Band gap, by material and method

### full-Heusler Pd2HfIn
| source | value | notes |
|---|---|---|
| LDA | 0.00 eV | calculated |
| r2SCAN | 0.00 eV | calculated |
| HSE06 | 0.00 eV | calculated |
| lab | 0 eV | Heusler, a metal, no gap |

### K2SiF6 (Fm-3m)
| source | value | notes |
|---|---|---|
| PBE | 8.16 eV | calculated |
| GW (G0W0@PBE) | 12.41 eV | calculated |
| LDA | 7.81 eV | calculated |
| lab | 9.6 eV | optical gap, powder, 7.3 K, exciton peak in synchrotron VUV luminescence excitation spectrum |

### rock-salt NaF (Fm-3m)
| source | value | notes |
|---|---|---|
| mBJ | 11.12 eV | calculated |
| r2SCAN | 7.28 eV | calculated |
| PBE | 6.09 eV | calculated |
| lab | 11.5 eV | - |

### δ-Pu
| source | value | notes |
|---|---|---|
| r2SCAN | 0.00 eV | calculated |
| lab | 0 eV | δ (fcc), a metal, no gap |

### ThGa2 (I41/amd)
| source | value | notes |
|---|---|---|
| PBEsol | 0.00 eV | calculated |
| r2SCAN | 0.00 eV | calculated |
| revTPSS | 0.00 eV | calculated |
| lab | 0 eV | Cc type, tetragonal, a metal, no gap |

### SmTe (Fm-3m)
| source | value | notes |
|---|---|---|
| LDA | 0.00 eV | calculated |
| r2SCAN | 0.00 eV | calculated |
| lab | 0.63 eV | - |

### BaHfN2 (P4/nmm)
| source | value | notes |
|---|---|---|
| HSE06 | 2.28 eV | calculated |
| PBE | 1.30 eV | calculated |
| GW (G0W0@r2SCAN) | 2.52 eV | calculated |
| lab | 2.17 eV | polycrystal, optical absorption edge |

### orthorhombic AgInS2
| source | value | notes |
|---|---|---|
| PBE | 0.46 eV | calculated |
| LDA | 0.32 eV | calculated |
| HSE06 | 1.65 eV | calculated |
| lab | 2.01 eV | 10 K, photoluminescence |
| lab | 1.94 eV | powder, diffuse reflectance |
| lab | 1.96 eV | orthorhombic, single crystal |
| lab | 1.98 eV | 300 K, polarized electroreflectance |